Simulation summary

With HISS, we obtain for Rh5 Sn3 in #65 a calculated bandgap energy of 0.00 eV.

With HISS, we obtain for Al7 Mg1 Sr2 in #115 (on the lattice of MgLa2Al7) a calculated bandgap energy of 0.00 eV.

Calculations on Ge1 Pb2 Sn1 in #25 (at 3 GPa) with optB88-vdW yield a calculated bandgap energy of 0.00 eV.

With hybrid DFT (HSE06), we obtain for K3Na(NO3)2 in P-3m1 a calculated bandgap energy of 3.01 eV.

With hybrid DFT (HSE06), we obtain for CaPtNiGa2 in I-4m2 a calculated bandgap energy of 0.00 eV.

With hybrid DFT (HSE06), we obtain for AuSn2Se4 in Cc a calculated bandgap energy of 0.00 eV.

Calculations on Sr2FeAlO6 in P4/mmm with r2SCAN+U yield a calculated bandgap energy of 0.00 eV.

With DD-r2SCANH, we obtain for Al1 As3 Ga3 P1 in #160 a calculated bandgap energy of 1.93 eV.

Calculations on Ba4 Cd1 in #87 with DFT (r2SCAN) yield a calculated bandgap energy of 0.00 eV.

Calculations on As1 Bi1 Cd1 in #1 with r2SCAN+rVV10 yield a calculated bandgap energy of 0.00 eV.

Calculations on Cr1 Cu1 O6 Pt1 in #163 with DFT (r2SCAN) yield a calculated bandgap energy of 0.00 eV.

Calculations on a two-dimensional crystal of Mn1 Ta1 Te2 in #14 (2 layers) with DFT (LDA) yield a calculated bandgap energy of 0.00 eV.

With DFT (r2SCAN), we obtain for NaIn(CO3)2 in R-3 a calculated bandgap energy of 4.22 eV.

With hybrid DFT (HSE06), we obtain for Cl6 Cs1 Sr1 U1 in #163 a calculated bandgap energy of 3.30 eV.

Calculations on As1 Ba1 Ge1 Sb1 Sn1 in #77 with hybrid DFT (HSE06) yield a calculated bandgap energy of 0.46 eV.

Calculations on Cs11 O13 Sb3 in #2 with hybrid DFT (HSE06) yield a calculated bandgap energy of 2.29 eV.

Calculations on Al4 Co1 Ir2 in #166 with HISS+SOC yield a calculated bandgap energy of 0.00 eV.

Calculations on Cs2 Cu2 Te4 Th1 in #12 with r2SCAN+rVV10 yield a calculated bandgap energy of 0.65 eV.

With hybrid DFT (HSE06), we obtain for Cu3Co4O7 in R3m a calculated bandgap energy of 2.18 eV.

Calculations on Er1 F1 O1 in #166 with HSE06+D3(BJ) yield a calculated bandgap energy of 5.99 eV.

Calculations on Am2 Ba3 Ca1 O9 in #164 with DFT (r2SCAN) yield a calculated bandgap energy of 1.53 eV.

As measured, Li2 O1 (Fm-3m) has a band gap of 8.0 eV. Calculations on Li2 O1 in #62 with DD-RSH-CAM yield a calculated bandgap energy of 9.71 eV.

With hybrid DFT (HSE06), we obtain for Cu4 Sn1 in #87 (+1.6% biaxial strain in the (001) plane) a calculated bandgap energy of 0.00 eV.

In experiments on As2 S1 Se2 (amorphous) at ambient pressure, the optical gap is 1.62 eV (298 K, photon energy where absorption coefficient is about 8 cm-1, optical transmission). With rev-vdW-DF2, we obtain for As2 S1 Se2 in #166 (at 2 GPa) a calculated bandgap energy of 0.15 eV.

Calculations on CsCuC2 in P42/mmc with hybrid DFT (HSE06) yield a calculated bandgap energy of 2.82 eV.

With DFT (r2SCAN), we obtain for O1 Pt2 Sc6 in #14 a calculated bandgap energy of 0.00 eV.

Calculations on W2TaSe4Te2 in P3m1 with hybrid DFT (HSE06) yield a calculated bandgap energy of 0.00 eV.

With vdW-DF-cx, we obtain for an As1 Mg1 Pt1(110) slab in #216 (12.8 Å film) a calculated bandgap energy of 0.00 eV.

With hybrid DFT (HSE06), we obtain for K1 Li6 O6 Ta1 in #166 a calculated bandgap energy of 6.22 eV.

With hybrid DFT (HSE06), we obtain for Lu2CBr2 in R-3m a calculated bandgap energy of 1.60 eV.

As measured, Mg0.5Zn0.5O (alloy) has a band gap of 4.5 eV (film, metastable solid solution). Calculations on Mg1 O2 Zn1 in #156 (+4.5% uniaxial strain along [0001], other dimensions held) with WC yield a calculated bandgap energy of 1.55 eV.

With r2SCAN+rVV10, we obtain for Au1 Ba1 Ge1 Te3 in #11 a calculated bandgap energy of 0.00 eV.